Cr4Se5S3 (Cm)
functional: r2SCAN+rVV10
V/N: 18.1 Å^3/atom

KBH4 (P42/nmc)
functional: optB88-vdW
V/N: 11.7 Å^3/atom
measured: volume = 12.01 Å³/atom (diffraction)

Cu4W5O17 (P-1)
functional: HSE
V/N: 12.7 Å^3/atom

LiScGeO$_4$ (Pnma)
functional: r2SCAN+U
V/N: 11.3 Å^3/atom

orthorhombic NiSi (Pnma), -1% [100] uniaxial strain
functional: r2SCAN+rVV10
V/N: 11.8 Å^3/atom
measured: unstrained NiSi (Pnma): volume = 12.15 Å³/atom (diffraction)

antiperovskite La$_3$InO (Pm-3m), +0.75% [110] uniaxial strain
functional: HSE
V/N: 26.3 Å^3/atom

chalcopyrite CuGaSe$_2$, (100) in-plane biaxial strain of +1%
functional: HSE
V/N: 22.4 Å^3/atom
measured: unstrained CuGaSe2 (I-42d): volume = 21.76 Å³/atom (293 K, diffraction)

calcium strontium titanium oxide CaSrTi$_2$O$_6$ (P4/mmm)
functional: rigid-ion Morse (force field)
V/N: 11.7 Å^3/atom

intermetallic TiPd$_3$Au$_4$ (Immm)
functional: r²SCAN
V/N: 16.2 Å^3/atom

zirconium titanium selenide ZrTi$_4$Se$_{10}$ (P-3m1), under 3 GPa
functional: HSE06+D3(BJ)
V/N: 19.7 Å^3/atom

CoPd2Pt5 (Fmmm)
functional: r²SCAN
V/N: 14.8 Å^3/atom

Fr5PuO6 (C2/m)
functional: r2SCAN+rVV10
V/N: 24.3 Å^3/atom

CTiV (P3m1), 1/1 SL
functional: PET-MAD-S 1.6 (machine-learned potential)
V/N: 11.9 Å^3/atom

sodium silver vanadium telluride NaAg$_3$VTe$_4$ (P-43m)
functional: GGA-PBEsol
V/N: 30.3 Å^3/atom

rubidium thallium potassium hydride Rb$_2$TlKH$_4$ (Cmmm)
functional: HSE
V/N: 24.2 Å^3/atom

BaLa2F8 (C2/m)
functional: r²SCAN
V/N: 16.0 Å^3/atom

niobium nickel germanide NbNiGe (P4/nmm)
functional: optB86b-vdW
V/N: 14.5 Å^3/atom

bismuth sulfide BiS$_2$ (C2/m)
functional: r2SCAN+rVV10
V/N: 24.0 Å^3/atom

GaSiSb (Pmn2$_1$)
functional: r2SCAN+rVV10
V/N: 25.3 Å^3/atom

BSiGeAs (I2$_1$2$_1$2$_1$), 1/1 SL
functional: PET-MAD-S 1.6 (machine-learned potential)
V/N: 17.0 Å^3/atom

CsRbH$_2$Cl$_4$ (I422), under 0.5 GPa
functional: r²SCAN
V/N: 27.5 Å^3/atom

cubic Laves phase ZrMo$_2$
functional: r2SCAN+D4
V/N: 18.2 Å^3/atom
measured: volume = 18.20 Å³/atom (diffraction)

(SF$_3$)(BF$_4$) (P2$_1$3)
functional: optB86b-vdW
V/N: 13.9 Å^3/atom
measured: (SF3)(BF4) (Pnma): volume = 13.77 Å³/atom (diffraction)

Cu2MnGeS4 (I-42m)
functional: r²SCAN
V/N: 19.0 Å^3/atom